DFT results

Te on Si's site next to a vacancy of Si in diamond cubic Si in Fd-3m was studied in hybrid DFT (HSE06), where its association energy (E_F at the VBM, positive if bound) equals 1.59 eV, its association energy (E_F at midgap, positive if bound) equals 2.46 eV and its association energy (neutral pair from neutral constituents, positive if bound) equals 3.06 eV.
Within DFT (r2SCAN), tetragonal Cu2Ni9Nb in P4/mmm is found to have a free-carrier plasma frequency of 3.21 eV, an rms electron group velocity at E_F of 2.49 ×10⁵ m/s, an electrical resistivity times electron MFP of 14.4 ×10⁻¹⁶ Ω m², a lowest free-carrier plasma energy of 2.52 eV, a highest plasma frequency ω_p in any direction of 3.50 eV and a ρ_0λ along the best axis of 12.6 ×10⁻¹⁶ Ω m².
monoclinic Pd6Pt2Fe in C2/m (+4.5% shear strain between [001] and [010]) was studied in PBEsol+SOC, where its density of states N(E) averaged over approximately E_F ± 0.2 eV equals 1.092 states/eV per atom, its maximum site-projected spin moment equals 3.256 Bohr magnetons and its maximum on-site orbital magnetic moment (absolute value) equals 0.057 Bohr magnetons.
Within DFT (r2SCAN), rhombohedral Ga4Ir2RuLa in R-3m is found to have a ⟨ε_2^inter⟩ (800–2500 nm) of 29.
Within r2SCAN+SOC, electrons in Ca2B2O5 in P21/c is found to have a (S²σ/τ)_max at room temperature of 3.0 ×10¹⁰ W/(m K² s), a (S²σ/τ)_max at T = 600 K of 8.5 ×10¹⁰ W/(m K² s) and a (S²σ/τ)_max at T = 900 K of 15 ×10¹⁰ W/(m K² s).
a hexagonal AlPtSc(10-13) slab in P63/mmc was studied in DFT (r2SCAN), where its E_surf equals 1.51 J/m^2.
Within hybrid DFT (HSE06), orthorhombic Ag2NaK3Te3 in Amm2 is found to have a calculated E_gap of 1.10 eV.
Within GFN1-xTB (tight binding), rhombohedral Pb7Se3Te4 in R-3m (-0.8% uniaxial strain along [0001]) is found to have an average volume per atom of 28.2 A^3/atom.
hexagonal Sn3IrNi2Sc3 in P-62m was studied in DFT (r2SCAN), where its free-carrier plasma frequency equals 3.14 eV, its rms electron group velocity at E_F equals 4.08 ×10⁵ m/s, its electrical resistivity times electron MFP equals 21.4 ×10⁻¹⁶ Ω m², its lowest free-carrier plasma energy equals 1.68 eV, its highest plasma frequency ω_p in any direction equals 4.88 eV and its ρ_0λ along the best axis equals 9.58 ×10⁻¹⁶ Ω m².
Within DFT (r2SCAN), Hf2Ru3Ga in P4/mmm is found to have an unscreened Drude plasma energy of 4.81 eV, a minimum Drude plasma frequency over polarization directions of 4.65 eV, an energy of the lowest plasmon mode of 16.30 eV, a solar absorptance of an opaque sample of 50 %, a visible light transmittance of a 10 nm film of 22 % and a spectral extent of optical hyperbolicity of 0.00 eV.
hexagonal MoWSe4 in P-6m2 was studied in r2SCAN+rVV10 and r2SCAN, where its mean LO phonon frequency ω_LO equals 35 meV.
Measurements on CuAl2O4 (Fd-3m) find a formation enthalpy of -1824 kJ/mol, or -2.701 eV/atom (powder, DSC of the reaction with CO). CuAl2O4 in I-42d was studied in r2SCAN+U, where its ΔE_f equals -2.53 eV atom⁻¹.
Within DFT (r2SCAN), monoclinic Nb10Ti in C2/m is found to have a maximum ρλ over the transport axes of 7.39 ×10⁻¹⁶ Ω m².
Gd2MoO6 in I41/acd was studied in DFT (r2SCAN), where its EFG tensor eigenvalue V_zz for Gd equals 9.78 ×10²¹ V/m², its EFG asymmetry (Gd) equals 0.52, its magnitude of the Gd quadrupole coupling constant equals 300 MHz, its highest-frequency Gd NQR line equals 157 MHz, its EFG tensor eigenvalue V_zz for Mo equals -11.8 ×10²¹ V/m² and its EFG asymmetry (Mo) equals 0.00.
orthorhombic CuCeFrTe3 in Cmcm was studied in r2SCAN+rVV10, where its minimum Cu–Te interatomic distance equals 2.61 Å, its minimum Ce–Te interatomic distance equals 3.03 Å and its minimum Fr–Te interatomic distance equals 3.84 Å.
Within r2SCAN+rVV10, Tl3NpSn2S6 in C2/m is found to have a magnetization M of 0.00 Bohr magnetons per atom.
Within r2SCAN+rVV10 shifted to the HSE06 gap, Ba3Sr2Cl10 in R-3m is found to have a photon energy hν at the 1 per micron onset of direct absorption of 7.09 eV, a calculated offset of the absorption onset above the band gap of 0.39 eV, a photon energy hν at the 10 per micron onset of direct absorption of 7.50 eV, an optical absorption coefficient for vertical transitions at a wavelength of 589 nm of 0.00 per μm and an ideal solar cell efficiency η (thickness L = 0.5 μm, direct absorption) of 0.0 %.
Within r2SCAN+rVV10, monoclinic PbTl2Ge2S6 in C2/c is found to have a magnitude of the Ge quadrupole coupling constant of 29.4 MHz and a highest-frequency Ge NQR line of 4.63 MHz.
The Co_i defect in La2O3 glass (mean over sites) was studied in hybrid DFT (HSE06) (remark: this method missed its lab check; a learned potential made the glass), where its vertical charge transition level above the VBM, charge +1 to +2 equals 1.32 eV, its vertical defect level below E_c, charge state +1 to +2 equals 3.45 eV, its vertical charge transition level above the VBM, charge 0 to +1 equals 2.90 eV and its vertical defect level below E_c, charge state 0 to +1 equals 1.87 eV.
orthorhombic Ta2HgO6 in Imm2 was studied in AM05, where its direction-averaged hole mass m_h (harmonic mean) equals 2.228 m_e.
Within DFT (r2SCAN), orthorhombic RbCsSbF5 in Amm2 (+1.6% biaxial strain in the (100) plane, other dimensions held) is found to have a calculated E_gap of 5.28 eV.
trigonal Zr8C3Sb2N3 in P-3m1 was studied in DFT (r2SCAN), where its density of states at the Fermi level equals 0.41 per eV per atom.
orthorhombic IrTbSi in Pnma was studied in DFT (r2SCAN), where its absorptive part of the interband relative permittivity at 3 eV equals 13 and its absorptive part of the interband relative permittivity at 5 eV equals 8.9.
Within DFT (r2SCAN), tetragonal RuFeSc2 in P4/mmm is found to have a density of states N(E) averaged over approximately E_F ± 0.4 eV of 0.858 states/eV per atom, a spin polarization near the Fermi level of -51.48 % and a maximum site-projected spin moment of 2.436 Bohr magnetons.
Within DFT (r2SCAN), ZrTiB4 in Immm is found to have a calculated E_gap of 0.00 eV.
Negative charge carriers (e⁻) in monoclinic Ga2SrAs2 in P2/m was studied in HSE06+SOC, where its Seebeck coefficient S at T = 900 K and doping concentration 1e+18 cm⁻³ equals -526 μV/K, its Seebeck coefficient S at T = 900 K and doping concentration 1e+19 cm⁻³ equals -363 μV/K, its Seebeck coefficient S at T = 900 K and doping concentration 1e+20 cm⁻³ equals -221 μV/K and its Seebeck coefficient S at T = 900 K and doping concentration 1e+21 cm⁻³ equals -104 μV/K.
Within DFT (PBEsol), monoclinic Ni2Pt2V in C2/m is found to have a density of states N(E) averaged over approximately E_F ± 0.2 eV of 1.336 states/eV per atom, a G_Hill of 101.4 GPa, an aggregate Young's modulus Y (VRH) of 269.3 GPa, a Poisson's ratio (Hill) of 0.328, a polycrystalline longitudinal elastic wave velocity v_l of 5.205 km s⁻¹ and a S-wave velocity of the polycrystalline material of 2.635 km s⁻¹.
Within r2SCAN+rVV10, amorphous Si36Ge24Te40 (remark: a learned potential made the glass) is found to have a mass per unit volume of 4.53 g/cm³.
Within DFT (r2SCAN), the (103) surface of BaPd2Sb2 in P4/nmm is found to have an E_surf of 0.65 J/m^2.
Within DFT (r2SCAN), Mg5PdSn in P4/mmm is found to have a spectral extent of optical hyperbolicity of 0.00 eV and a ⟨ε_2^inter⟩ (800–2500 nm) of 30.
Within DFT (r2SCAN), orthorhombic AlMn5Ti3 in Ama2 is found to have a theoretical density of 5.59 g/cm³, a cohesive energy E_c of 3.93 eV atom⁻¹ and a Fermi-level density of states of 0.68 per eV per atom.
tetragonal AuRb2Br in P4/mmm was studied in DFT (r2SCAN), where its ΔE_f equals -1.18 eV atom⁻¹.